{"compound": "V6Al2C", "space_group": "Immm, #71", "method": "r²SCAN", "elastic tensor component C11 [GPa]": 301, "elastic tensor component C12 [GPa]": 112, "elastic tensor component C13 [GPa]": 121, "elastic tensor component C22 [GPa]": 234, "elastic tensor component C23 [GPa]": 124, "elastic tensor component C33 [GPa]": 254}
{"compound": "Pb2CaB6O12", "space_group": "R-3, #148", "system": "-0.75% biaxial strain in the (0001) plane", "method": "HSE06+BSE", "E_b (lowest direct exciton) [eV]": 0.843, "real part of the complex refractive index at 589 nm with excitonic effects": 1.991}
{"compound": "HfZrCN", "space_group": "R3m, #160", "system": "(10-14) surface plane, terminated by HfZrCN over HfZrCN", "method": "r²SCAN", "mean E_surf [J/m2]": 1.67, "average of the principal surface stresses (mean of both faces, tension positive) [N/m]": 3.1}
{"compound": "CsAgTeS3", "space_group": "P2_1/c, #14", "system": "(001) surface plane, 12.2 Å film", "method": "LDA", "surface electron affinity χ [eV]": 4.24}
{"compound": "Fe2C2N3H3F5", "space_group": "C2/c, #15", "method": "r²SCAN", "modulus of elasticity in shear [GPa]": 26.3, "Young's modulus [GPa]": 69.0, "Poisson coefficient": 0.31, "volumetric mass density [g/cm³]": 2.85, "hydrostatic bulk modulus [GPa]": 59.7, "universal anisotropy factor A_U": 0.68}
{"compound": "V6CrGe", "space_group": "Amm2", "method": "r²SCAN", "bulk modulus [GPa]": 203}
{"compound": "C15 Laves phase CeIr2", "system": "(100) surface plane, terminated by half a plane of Ce over 2 Ir", "method": "r²SCAN", "local magnetic moment of the topmost Ce atoms [Bohr magnetons]": 0.70}
{"compound": "C14H11CdClN4S", "space_group": "P-1, #2", "method": "r2SCAN+rVV10 shifted to the HSE06 gap", "theoretical onset energy in excess of the band gap E_g [eV]": 0.05, "direct absorption edge (α = 10 μm⁻¹) [eV]": 3.04, "direct absorption coefficient at 589 nm [per μm]": 0.00, "maximum theoretical PV efficiency for a 0.5-micrometer-thick absorber (direct absorption only) [%]": 4.3}
{"compound": "NpSe2Br2", "space_group": "C2/m, #12", "method": "r2SCAN+rVV10", "monolayer electron affinity [eV]": 5.25, "monolayer thickness between outermost atomic centers [Å]": 4.30, "centre-to-centre layer separation in the crystal [Å]": 6.51, "shortest interatomic distance between layers [Å]": 3.53}
{"compound": "a-In3SbTe2", "method": "r2SCAN+rVV10", "remark": "a learned potential made the glass", "specific mass [g/cm³]": 6.22}
{"compound": "chalcopyrite NaPN2", "space_group": "I-42d, #122", "method": "r²SCAN", "bulk modulus [GPa]": 143}
{"compound": "hexagonal sodium phosphide (0001)/cubic silicon(111), fit 2", "method": "r2SCAN+rVV10 with HSE06 band edges", "valence band discontinuity ΔE_v (positive if higher in Na3P) [eV]": -1.11, "conduction band discontinuity ΔE_c (positive if higher in Na3P) [eV]": -1.07}
{"compound": "Cs2OsCl2F4", "space_group": "Fmmm, #69", "method": "r2SCAN+rVV10", "energy above the hull (EAH) [meV/atom]": 9, "energy of cohesion [eV atom⁻¹]": 4.04, "volumetric mass density [g/cm³]": 5.02, "formation enthalpy with spin-orbit coupling [eV atom⁻¹]": -2.235}
{"compound": "SmBS3", "space_group": "Pna21", "system": "(110) surface, ending in B over 2 S, from the bulk band edges", "method": "HSE", "remark": "4f levels left out", "surface electron affinity χ [eV]": 3.67}
{"compound": "strontium metaborate", "space_group": "P2_1/c, #14", "system": "p-type transport", "method": "HSE06 + spin-orbit coupling", "remark": "The holes are so heavy that they may hop rather than move in bands, which the calculation assumes", "thermoelectric power at 600 K and a carrier density of 1e+18 cm⁻³ [uV/K]": 835, "thermoelectric power at 600 K and a carrier density of 1e+19 cm⁻³ [uV/K]": 636, "thermoelectric power at 600 K and a carrier density of 1e+20 cm⁻³ [uV/K]": 438, "thermoelectric power at 600 K and a carrier density of 1e+21 cm⁻³ [uV/K]": 240}
{"compound": "Si3CCl8", "space_group": "P-1, #2", "method": "r2SCAN+rVV10", "average Bader volume of Si [Å³]": 4.5, "average Bader volume of C [Å³]": 18.8, "average Bader volume of Cl [Å³]": 31.2}
{"compound": "AsTeS2", "space_group": "P1", "system": "(010) surface, ending in S over Te, from the bulk band edges", "method": "HSE", "surface ionization energy [eV]": 5.24}
{"compound": "cubic TbMg(100)/orthorhombic Y3GaO6(110) stack", "method": "r2SCAN+rVV10 with HSE06 band edges", "remark": "this method failed a lab check: a barrier's change between two metals on one substrate; 4f levels left out", "Schottky barrier height for electrons [eV]": 1.21, "Schottky barrier height for holes [eV]": 4.23}
{"compound": "magnesium arsenate", "space_group": "P2_1/c, #14", "method": "r²SCAN", "VB1–VB2 splitting [eV]": 0.00}
{"compound": "cubic barium fluoride", "method": "GGA-PBEsol", "cell volume per atom [Å³ per atom]": 19.3, "measured": "volume = 19.86 Å³/atom (diffraction)"}
{"compound": "α-O", "space_group": "C2/m", "system": "at 4.5 GPa", "method": "mBJ", "maximum site-projected spin moment [Bohr magnetons]": 0.884}
{"compound": "Hf2Pd9Au", "space_group": "P4/mmm, #123", "method": "r²SCAN", "theoretical fundamental gap including spin–orbit effects [eV]": 0.00}
{"compound": "LaIrSb2", "space_group": "Cmmm, #65", "method": "HSE", "theoretical fundamental gap including spin–orbit effects [eV]": 0.00}
{"compound": "B1 cadmium oxide", "system": "N_O defect, in the growth that favours it most", "method": "r2SCAN with HSE06 band edges", "defect formation energy at the valence band maximum (q = 0) [eV]": 3.20, "defect formation energy at the valence band maximum (q = -1) [eV]": 4.53}